crystal	symmetry	system	functional	volume [Å³ per atom]	observed
CaMnCl₆ (calcium manganese chloride)	C2	-	r2SCAN+U+rVV10	25.8	-
Au₄IrPd₁₁Sb₄Sn₁₂	Cm	-	DFT (r2SCAN)	20.8	-
Lu₈O₃₂PrY₇	Cm	-	DFT (r2SCAN)	12.6	-
Y5Ag4Al	P4/mmm	-	DFT (r2SCAN)	23.8	-
tetragonal SiS2	I-42d	-	DFT (r2SCAN)	22.3	volume 21.34 Å³/atom (diffraction)
C6H9N3S2	P21	-	rVV10	11.5	-
YIG (Fe₅O₁₂Y₃)	-	-	r2SCAN+D4	11.7	volume 11.85 Å³/atom (diffraction)
ZnHgS₂ (zinc mercury sulfide)	P3m1	at 2 GPa	DFT (r2SCAN)	22.0	-
Zr₄GaPbC₂ (zirconium gallium lead carbide)	P-6m2	-	DFT (r2SCAN)	17.8	-
thorutite (O₆ThTi₂)	-	-	DFT (r2SCAN)	12.9	volume 12.86 Å³/atom (diffraction)
Ti12AuIn3	P4/mmm	-	DFT (r2SCAN)	18.3	-
CdO (cadmium oxide)	Fm-3m	-	r2SCAN+D3(BJ)	12.9	volume 12.94 Å³/atom (diffraction)
TiAg	P-6m2	3 + 3 superlattice	DFT-LDA	16.1	TiAg (P4/mmm): volume 17.17 Å³/atom (diffraction)
Y2RhSi2	C2/m	-	DFT (r2SCAN)	19.6	-
SrZr₄Te₈ (strontium zirconium telluride)	C2/m	-	r2SCAN+rVV10	34.2	-
ZrFe₂Si₂ (zirconium iron silicide)	I4/mmm	-	DFT (r2SCAN)	14.3	-